Simulation summary

formula, symmetry, theory, result, observed
monoclinic Cr3Te4, -, r2SCAN+rVV10, shear elastic modulus 30.7 GPa; Young's modulus 77.9 GPa; Poisson's coefficient ν 0.27; mass per unit volume 6.44 g cm⁻³; bulk modulus 56.5 GPa; A^U 0.22, "bulk modulus = 43 GPa (powder, synchrotron XRD in diamond anvil cell to 30 GPa)"
Mn3Al2B, #213, r2SCAN, shear elastic modulus 87 GPa; Young's modulus 195 GPa, -
Rb3HTe, #221, r2SCAN+rVV10, shear elastic modulus 11.7 GPa; Young's modulus 28.3 GPa; Poisson's coefficient ν 0.21; mass per unit volume 3.75 g cm⁻³; bulk modulus 16.0 GPa; A^U 0.21, -
La2Ru5B4, #69, r2SCAN, shear elastic modulus 70.6 GPa; Young's modulus 187 GPa; Poisson's coefficient ν 0.33; mass per unit volume 8.68 g cm⁻³; bulk modulus 179 GPa; A^U 0.30, -